fcc Re was studied in rVV10, where its average volume per atom equals 15 Å3/atom. In the lab, Re (P63/mmc) shows a volume of 14.71 Å³/atom (diffraction). Within GW (G₀W₀@PBE), GaAlAsSb [R3m] is found to have a calculated E_gap of 0.9 eV.